formula; symmetry; system; functional; calculated band gap [eV]; observed
InBr (indium(I) bromide); I4₁/amd; -; HSE06+D3; 1.29; InBr (Cmcm): band gap = 2.13 eV (single crystal, 2 K, wavelength-modulated absorption)
MgInF₃; Pm3̄m; -; DFT-HSE06; 3.70; -
Sn₃(PO₄)F₃; R3; -; DFT-HSE06; 4.75; band gap = 4.31 eV (powder, 295 K, diffuse reflectance)
SiHS; P6₄; nonmagnetic calculation; DFT-r2SCAN; 3.63; -
CsNaPdP₂; Cmcm; -; DFT-HSE06; 1.28; -
BaCu₂SnS₄ (copper barium tin sulfide); P3₁21; -; DFT-r2SCAN; 0.76; band gap = 1.96 eV (powder, 295 K, diffuse reflectance)
AlBNP; R3m; +1.5% shear, axes [11̄00] and [0001]; PBE+D3; 0.71; -
WO₃ (tungstic oxide); P6₃; -; DFT-HSE06; 3.73; WO3 (P21/c): band gap = 2.7 eV (indirect)
K₂Ba₂V₃F₁₂; R3̄; -; r2SCAN+U; 2.76; -
RhTe₆Cl₃; R3̄c; -; DFT-HSE06; 2.07; -
Hg2Br; C2/m; -; r2SCAN+rVV10; 0.12; -
Sb₂O₃ (diantimony trioxide); Pnma; -; HSE06+D3; 3.85; Sb2O3 (phase not stated): band gap = 4.2 eV
TlSbO₃; P3̄1c; -; optB86b-vdW; 2.38; -
rock-salt EuS; Fm-3m; -; HSE06+D3; 0.39; optical gap = 1.65 eV (rock salt, 4f-5d transition)
Pb(OH)₂ (lead dihydroxide); P3̄m1; -; DFT-HSE06; 2.15; -
TlGe₃TeI₅; P3m1; -; DFT-HSE06; 0.80; -